Simulation summary

mBEEF run on monoclinic Al₄AgMg (space group C2/m), +1.6% biaxial strain in the (001) plane (remark: doubtful) finished: E_strained − E_unstrained = 1.927 meV per atom
LC-ωPBE run on wittichenite Cu₃BiS₃, on the r2SCAN structure finished: calculated band-gap energy = 6.21 eV [expt.: optical gap 1.4 eV (direct forbidden Tauc fit, optical absorption)]
HSE06+SOC run on orthorhombic Sn₂ZrSe₄ (space group Pbam) finished: σ_a/τ (undoped, 600 K) = 0.00063 ×10¹⁸ per Ω m s, σ_a/τ (undoped, 900 K) = 0.022 ×10¹⁸ per Ω m s, undoped electrical conductivity over relaxation time along the b axis at 600 K = 0.00022 ×10¹⁸ per Ω m s, undoped electrical conductivity over relaxation time along the b axis at 900 K = 0.0085 ×10¹⁸ per Ω m s, relaxation-time-normalized electrical conductivity of the undoped crystal parallel to the c axis at 600 K = 0.0014 ×10¹⁸ per Ω m s, relaxation-time-normalized electrical conductivity of the undoped crystal parallel to the c axis at 900 K = 0.060 ×10¹⁸ per Ω m s
PBEsol run on rhombohedral ZnSiN₂ (space group R3̄m) (remark: doubtful) finished: κ_L along the c axis at 300 K = 5.444 W m-1 K-1
r2SCAN run on orthorhombic AlAu₃Ba₂ (space group Pmm2) finished: barium 5p occupation number per atom = 6.0, occupied Ba 5p band centre relative to E_F = -13.92 eV, gold 5d occupation number per atom = 9.8, occupied Au 5d band centre relative to E_F = -4.70 eV, aluminum 3p occupation number per atom = 2.6, occupied Al 3p band centre relative to E_F = -2.32 eV
MACE-MPA-0 (machine-learned potential) run on hexagonal AlMg₃B₈ (space group P6/mmm) finished: volume = 9.1 A^3/atom
r²SCAN+rVV10 run on Sn2Se3S (space group Pmn21) finished: energy above the ground-state hull = 7 meV per atom, cohesive energy E_c = 3.47 eV/atom, calculated density = 5.47 g/cm^3, formation energy E_f calculated with spin–orbit coupling (SOC) = -0.451 eV/atom
G0W0 with spin-orbit coupling run on orthorhombic In₂SrAsP (space group Pnma) finished: calculated band-gap energy = 0.69 eV
HSE06 run on monoclinic CaYbCN₂I₂ (space group Cm) finished: calculated band-gap energy = 3.07 eV
r2SCAN run on NiSi₂/Si(111), with F segregated at the interface finished: interfacial energy σ = -0.44 J/m^2
r2SCAN run on BaLa2ZnS5 (space group I4/mcm), self-trapped electron (remark: no self-trapped carrier was found) finished: energy gain upon self-trapping = 0.00 eV
r²SCAN+rVV10 run on Fd-3m Lu2Sn2O7(110) on P-4m2 AlInAs2(100) [zincblende (110)] finished: interfacial work of separation = 1.05 J/m^2, minimum atom–atom distance between film and substrate = 1.74 angstrom, interfacial dipole energy = -0.66 eV
r2SCAN run on rhombohedral Zn₁₅Cu₂Sc₂ (space group R3̄m) finished: ratio of absorption cross-section to particle volume for a small sphere suspended in water at wavelengths of 400 to 700 nm = 12 μm²/μm³, ratio of absorption cross-section to particle volume for a small sphere suspended in water at wavelengths of 700 to 1350 nm = 5.2 μm²/μm³
PBEsol run on tetragonal Rh₄W (space group I4/mmm) finished: mean density of states in a window of roughly ±0.2 eV centred on E_F = 1.096 states/eV per atom, shear modulus (VRH average) = 155.1 GPa, Young's modulus E in the Hill approximation = 395.4 GPa, single-crystal elastic constant C11 = 537.6 GPa, single-crystal elastic constant C12 = 129.9 GPa, single-crystal elastic constant C13 = 205.8 GPa
r2SCAN run on Nb3MoMn2 (space group P4/mmm) finished: net spin moment = 0.00 Bohr magnetons per atom
SevenNet-0 (machine-learned potential) run on rhombohedral ZnNi₂AuSc₄ (space group R3̄m) finished: bulk modulus = 95 GPa
MACE-MPA-0 (machine-learned potential) run on hexagonal PtCo₃Mo₂ (space group P6̄m2) finished: lowest zone-center optical phonon frequency (negative if imaginary) = 48.69 cm⁻¹
r2SCAN run on tetragonal BiSnLa₆ (space group P4/mmm) finished: reflectivity (450 nm) = 45 %, reflectivity (550 nm) = 55 %, reflectivity (633 nm) = 64 %, reflectivity (650 nm) = 63 %
r²SCAN+D3(BJ) run on m-GaTe finished: cell parameter a = 17.62 angstrom, lattice parameter b = 4.085 angstrom, c-axis length = 10.55 angstrom, calculated density = 5.372 g/cm^3, ⟨d_NN⟩ = 2.539 angstrom, conventional unit-cell parameter β = 105.4 degrees [expt.: a = 17.404, b = 4.077, c = 10.456 Å (on the paper's own axes), density 5.44 g/cm³ (monoclinic)]
r²SCAN+rVV10 run on orthorhombic Sr₆SbSe₄ (space group Cmcm) finished: Sr 4d PDOS at E_F (states/eV/Sr atom) = 0.029, Sb 5s PDOS at E_F (states/eV/Sb atom) = 0.00, Sb 5p PDOS at E_F (states/eV/Sb atom) = 0.015, Se 4p PDOS at E_F (states/eV/Se atom) = 0.001
BEEF-vdW run on NASICON-type RbTi₂P₃O₁₂ finished: heat of formation = -2.55 eV/atom
r2SCAN run on Sr2RuGa6 (space group P-3m1) finished: DOS at the Fermi level = 0.31 per eV per atom
r2SCAN run on YMgRh4Al2 (space group P4/mmm) finished: minimum Mg–Rh interatomic distance = 2.65 angstrom, minimum Rh–Al interatomic distance = 2.65 angstrom, minimum Y–Rh interatomic distance = 2.75 angstrom
r2SCAN run on beta-Ga2O3 (space group C2/m), Al on Ga's site next to S on O's site finished: (0/2+) thermodynamic transition level above the valence band edge = 0.67 eV
r²SCAN+rVV10 run on BiMgAuTe3 (space group P21/m) finished: density of states at the Fermi level with spin-orbit coupling = 0.30 per eV per atom
r2SCAN run on orthorhombic Cu₂Sc₂Y (space group Cmcm) finished: calculated band-gap energy = 0.00 eV
HSE06 run on c-BN, O-vacancy pair (O(N)–V(B)) finished: association energy for (O(N)-V(B))• formed from O(N)• + V(B)× (energy released on pairing) = 1.29 eV, association energy for (O(N)-V(B))× formed from O(N)• + V(B)′ (energy released on pairing) = 2.90 eV, association energy for (O(N)-V(B))′ formed from O(N)• + V(B)′′ (energy released on pairing) = 3.54 eV
r2SCAN run on orthorhombic Cu₃PtY₄ (space group Pmm2) finished: absorptive part of the interband relative permittivity at 0.5 eV = 65, absorptive part of the interband relative permittivity at 0.75 eV = 57, absorptive part of the interband relative permittivity at 1 eV = 38, absorptive part of the interband relative permittivity at 1.25 eV = 29, absorptive part of the interband relative permittivity at 1.5 eV = 23, absorptive part of the interband relative permittivity at 2 eV = 10
r2SCAN run on rhombohedral AuCuPd₂ (space group R3̄m) finished: density of states at the Fermi level with spin-orbit coupling = 0.51 per eV per atom
r²SCAN+SOC run on monoclinic YK₃F₆ (space group P2₁/c), holes (remark: The holes are so heavy that they may hop rather than move in bands, which the calculation assumes) finished: S at carrier concentration 1e+18 cm⁻³ and T = 300 K = 811 μV/K, S at carrier concentration 1e+19 cm⁻³ and T = 300 K = 613 μV/K, S at carrier concentration 1e+20 cm⁻³ and T = 300 K = 414 μV/K, S at carrier concentration 1e+21 cm⁻³ and T = 300 K = 213 μV/K
r²SCAN+rVV10 run on Pnma Ru₄Si₃(001) on Fm3̄m CaS(100) (remark: this method failed a lab check: work of separation) finished: interfacial work of separation = 1.48 J/m^2
r2SCAN run on HfTi3N2 (space group C2/m) finished: real dielectric function ε_1(633 nm) = 2.7, absorptive part ε_2 of the complex permittivity for 633 nm light = 19